First-principles data

Task: estimate the PBEsol result for Sn2Mg (space group C2/c).
Answer: density of states within about 0.2 eV of the Fermi level 0.464 states/eV per atom, Drude plasma energy (mean over directions) 7.141 eV and resistivity times mean free path, ρλ (mean over directions) 10.00 10⁻¹⁶ Ω m²

Q: What does HSE06 give for Sc4SiSe2S (space group Fmmm)?
A: The density of states within about 0.4 eV of the Fermi level is 0.311 states/eV per atom.

Q: What does PBEsol give for MgZr2C (space group R-3m)?
A: The lowest optical phonon at the zone centre (negative if imaginary) is 120.6 cm⁻¹, the resistivity from phonons at 300 K (in the basal plane) is 17.16 μΩ cm, the resistivity from phonons at 300 K (along c) is 29.46 μΩ cm, the electron-phonon coupling constant λ is 0.153 and the electrons' mean free path at 300 K is 14.57 nm.

Q: What does PBEsol give for Ga2Cu2La (space group P4/nmm)?
A: The density of states within about 0.2 eV of the Fermi level is 0.666 states/eV per atom.

Task: estimate the r2SCAN with HSE06 band edges result for the point defect Si_Al in AlCa3N3 (space group P21/c) (in the growth environment that most promotes this defect) (remark: further charges may be stable).
Answer: formation energy with Fermi level at valence band top (charge +1) -1.51 eV and formation energy with Fermi level at valence band top (charge -1) 5.68 eV

Q: What does r2SCAN give for Ag6CaSr2 (space group P6/mmm)?
A: The permittivity at 633 nm (ε1) is -10 and the permittivity at 633 nm (ε2) is 12.

Q: What does r2SCAN give for C15 Laves phase V2Ta?
A: The density of states within about 0.2 eV of the Fermi level is 1.596 states/eV per atom, the shear modulus (Hill average) is 33.83 GPa, the Young's modulus (Hill average) is 96.26 GPa, the elastic constant C11 is 267.1 GPa, the elastic constant C12 is 178.1 GPa and the elastic constant C44 is 28.12 GPa.
Experimentally, it has a shear modulus of 47.8 GPa (10 K, resonant ultrasound spectroscopy). Experimentally, V2Ta (alloy, Im-3m) has a Young's modulus of 143.8 GPa (295 K, resonant ultrasound spectroscopy).

Task: estimate the r2SCAN+rVV10 result for Na2TlGdI6 (space group C2).
Answer: magnetisation 0.20 T

Task: estimate the HISS result for Ru2MnSb (space group Fm-3m).
Answer: net magnetic moment 1.08 μB per atom

Task: estimate the r2SCAN+rVV10 result for La3CBi (space group Pm-3m).
Answer: permittivity at 633 nm (ε1) 2.2 and permittivity at 633 nm (ε2) 6.1

Q: What does BLYP give for Rb2CO3 (space group P21/c) (remark: it relaxed far from the starting structure)?
A: The lattice constant a is 6.055 Å, the lattice constant b is 10.269 Å, the lattice constant c is 7.829 Å and the cell angle β is 92.87 degrees.

Task: estimate the HSE06 result for BSi2As (space group I-42d) ((001) plane strained biaxially by -0.75%).
Answer: lowest optical phonon at the zone centre (negative if imaginary) 156.8 cm⁻¹

Task: estimate the r2SCAN result for ZrLaBaN3 (space group P21/m) (calculated at 300 K).
Answer: frequency below which heat is carried in 100 nm grains (50%) 72 cm-1 and frequency below which heat is carried in 100 nm grains (90%) 319 cm-1

Task: estimate the r2SCAN+rVV10 result for TiCu4Te4 (space group I-42m).
Answer: bulk modulus 62 GPa

Task: estimate the r2SCAN result for Sc6MgIn5 (space group Immm).
Answer: width of hyperbolic range 0.00 eV and mean interband ε2 from 800 to 2500 nm 29

Q: What does r2SCAN+rVV10 give for the cubic NbC(100)/orthorhombic Ba2ZnBi2(010) interface (remark: this method failed a lab check: work of separation)?
A: The work of separation is 0.85 J/m².